crystal & space group & case & measured & functional & remark & result \\
\hline
AgPt$_2$La$_7$ & P4/mbm & - & - & r2SCAN & - & field gradient Vzz (Ag) 3.03 ×10²¹ V/m² \\
Sr2MgWO6 & I4/m & F on O's site, site 8h at 0.22 0.29 0 & - & r2SCAN with HSE06 band edges & further charges may be stable & emission width at 300 K (hole capture at charge 0) 0.69 eV \\
sarcopside-type nickel orthophosphate & - & - & - & r2SCAN+U & - & effective density of valence states at 300 K 4e+20 per cm³; distance to the next valence band of its spin 0.00 eV; distance to the valence top of the other spin 0.25 eV \\
LuNb/amorphous HfO$_2$ interface & - & - & - & r2SCAN & a learned potential made the glass; this method failed a lab check: effective work function on HfO₂ & effective work function 3.33 eV \\
NbVRh2 & P4/mmm & - & - & r2SCAN & - & nearest neighbours (Nb–Rh) 2.73 Å; nearest neighbours (V–Rh) 2.73 Å \\
SrMg2Bi2 & I4/mmm & -2% biaxial strain in the (001) plane & - & PBEsol & - & lowest optical phonon at the zone centre (negative if imaginary) 63.01 cm⁻¹ \\
NiYLa$_2$ & P4mm & (110) surface, 7.4 Å thick film & - & r2SCAN & - & density of states within about 0.2 eV of the Fermi level 1.259 states/eV per atom \\
K$_2$Mn$_3$V$_2$O$_{10}$H$_2$ & C2/m & - & - & r2SCAN+U & - & bulk over shear modulus 2.32; longitudinal sound speed 5.47 km/s; transverse sound speed 2.86 km/s; mean sound speed 3.20 km/s; Debye temperature 408 K; minimum lattice thermal conductivity 1.1 W/(m K) \\
Al$_2$Ga$_2$YCa & P$\bar{3}$m1 & - & - & r2SCAN & metallic, and in good metals electrons carry most of the heat & bulk over shear modulus 1.33; longitudinal sound speed 5.52 km/s; transverse sound speed 3.38 km/s; mean sound speed 3.73 km/s; Debye temperature 392 K; minimum lattice thermal conductivity 0.85 W/(m K) \\
Pu$_2$ClF$_6$ & Immm & - & - & r2SCAN+U & - & electrons per atom (filled shells, Pu 6d) 1.0; band centre from the Fermi level (filled shells, Pu 6d) -5.61 eV; electrons per atom (filled shells, Pu 5f) 4.8; band centre from the Fermi level (filled shells, Pu 5f) -2.17 eV; electrons per atom (filled shells, Cl 3p) 5.3; band centre from the Fermi level (filled shells, Cl 3p) -2.56 eV \\
Ti$_2$Ni$_3$Li$_5$O$_{10}$ & P$\bar{1}$ & - & - & r2SCAN+U shifted to the HSE06 gap & - & refractive index at 589 nm (at 34° from b) 2.19; refractive index at 589 nm (at 40° from c) 2.52; refractive index at 589 nm (at 39° from a) 4.12 \\
scheelite-type yttrium chromate(V) & - & - & - & r2SCAN+U & - & rms displacement along one axis at 0 K (Y) 0.036 Å; rms displacement along one axis at 0 K (Cr) 0.037 Å; rms displacement along one axis at 0 K (O) 0.057 Å \\
V$_3$N & P2$_1$ & - & V3N (hexagonal): density = 5.99 g/cm³ & r2SCAN & - & density 6.17 g/cm³; cohesive energy 5.50 eV/atom; states at Fermi level 0.544 per eV per atom \\
HgCN2 & P21/c & - & - & HSE06 & - & calculated band gap 3.22 eV \\
Cu$_4$NiIr & P4/mmm & - & - & PBEsol & - & resistivity times mean free path, ρλ (in the basal plane) 5.922 10⁻¹⁶ Ω m²; resistivity times mean free path, ρλ (along c) 16.64 10⁻¹⁶ Ω m²; Poisson's ratio (Hill average) 0.346; longitudinal speed of sound in a polycrystal 5.018 km/s; transverse speed of sound in a polycrystal 2.436 km/s; elastic Debye temperature 358.8 K \\
fcc Ar & Fm-3m & - & band gap = 14.2 eV (exciton series limit in absorption and reflection) & HSE06+D3 & - & calculated band gap 10.20 eV \\
UK$_2$BrCl$_6$ & P1 & - & - & r2SCAN+U & - & formation energy -1.95 eV per atom \\
YAu2Si & Pnma & - & - & r2SCAN & - & states at the Fermi level per eV per atom of its element (Y 4d) 0.47; states at the Fermi level per eV per atom of its element (Au 5d) 0.085; states at the Fermi level per eV per atom of its element (Si 3p) 0.33 \\
Ca$_9$Sb$_3$N$_2$ & P$\bar{3}$m1 & 121Sb Mössbauer spectrum & - & r2SCAN+rVV10 & - & mean isomer shift against InSb 1.75 mm/s \\
Zn$_5$Hg$_3$S$_6$Se$_2$ & P3m1 & - & - & r2SCAN & - & density 5.864 g/cm³; mean distance to the nearest neighbour 2.408 Å; lattice constant a 3.971 Å; lattice constant c 26.53 Å; mean distance from the Hg site to its 4 nearest neighbours 2.563 Å \\
6H-rubidium magnesium hydride & - & - & - & r2SCAN & - & strongest infrared line 643 cm-1; strongest infrared line's intensity 2413 km/mol; total infrared intensity 8699 km/mol; highest polar longitudinal frequency 1256 cm-1 \\
In$_2$MgSr & Pnma & (001) surface & - & r2SCAN+rVV10 & - & work function 2.92 eV \\
Ir$_2$CeSi$_2$ & I4/mmm & - & - & r2SCAN & - & elastic constant (C11) 310 GPa; elastic constant (C12) 128 GPa; elastic constant (C13) 78.8 GPa; elastic constant (C33) 248 GPa; elastic constant (C44) 122 GPa; elastic constant (C66) 153 GPa \\
Ga$_2$Y$_4$N & I4/mmm & - & - & r2SCAN & - & permittivity at 633 nm (ε1) -0.78; permittivity at 633 nm (ε2) 13 \\
Cs2TlIBr2 & I4/mmm & - & - & r2SCAN & - & r2SCAN gap without the coupling 3.21 eV \\
V$_4$SnSe$_8$ & F$\bar{4}$3m & - & - & r2SCAN & - & hydrostatic bulk modulus 55.2 GPa \\
Ni3Mo2O8(TeO3) & C2/m & - & - & r2SCAN+U and HSE06 & - & static dielectric constant 9.1 \\
BiSb$_3$Se$_6$ & P2$_1$/m & Cl$_\text{Se}$ center (site 4 of 6), site fraction 1/24 & - & r2SCAN+D4 & doubtful: it includes the strain energy of another functional's geometry & substitution energy -0.31 eV \\
PdScSi & Pnma & - & - & r2SCAN & - & reflectance (450 nm) 45 %; reflectance (550 nm) 47 %; reflectance (633 nm) 51 %; reflectance (650 nm) 51 % \\
C4H12N2O8SeU & C2/m & - & - & r2SCAN+rVV10 & - & energy above hull 354 meV/atom; cohesive energy 4.33 eV/atom; density 2.99 g/cm³; formation energy with spin-orbit coupling -0.766 eV/atom \\
MoHfZr & P3m1 & - & - & PBEsol & - & lowest optical phonon at the zone centre (negative if imaginary) 94.28 cm⁻¹; resistivity from phonons at 300 K (in the basal plane) 93.92 μΩ cm; resistivity from phonons at 300 K (along c) 32.14 μΩ cm; electron-phonon coupling constant λ 1.217; electrons' mean free path at 300 K 2.088 nm \\
I-42d ZnSnP2(101) on I-42d ZnGeAs2(101), fit 3 & - & - & - & HSE06 & not checked against measurements & valence offset (film less substrate) -0.41 eV; conduction offset (film less substrate) 0.26 eV \\